Computed values

r2SCAN meta-GGA run on orthorhombic LaMn2Ni3 [Amm2, No. 38] finished: maximum atomic magnetic moment μ_max = 3.63 Bohr magnetons, net magnetization = 1.02 T, spin polarization ratio at the Fermi energy (absolute value) = 52 %, E(lowest non-FM order) − E(FM) = 8.7 meV per magnetic atom [observed: LaMn2Ni3 (alloy, P6/mmm): ordered moment = 2.45 μB (for Mn, 30 K, neutron powder diffraction)]
r2SCAN meta-GGA run on tetragonal CuO (cupric oxide) [P42/mmc, No. 131] finished: maximum atomic magnetic moment μ_max = 0.58 Bohr magnetons [observed: CuO (C2/c): ordered moment = 0.65 μB (for Cu)]